Calculated properties

Y3Cu2Ga4 (space group C2/m) by r2SCAN → calculated band gap 0.00 eV
monoclinic Ca$_5$AsP$_7$ (space group Cm) by ωB97X → calculated band gap 6.30 eV
rhombohedral YInSe$_2$ (space group R-3m) by r2SCAN → calculated band gap 1.02 eV
tetragonal Zn$_3$WN$_4$ (space group I-42m) by HSE06 → calculated band gap 3.34 eV; vs measured: Zn3WN4 (Pmn21): band gap = 4.0 eV (powder, diffuse reflectance)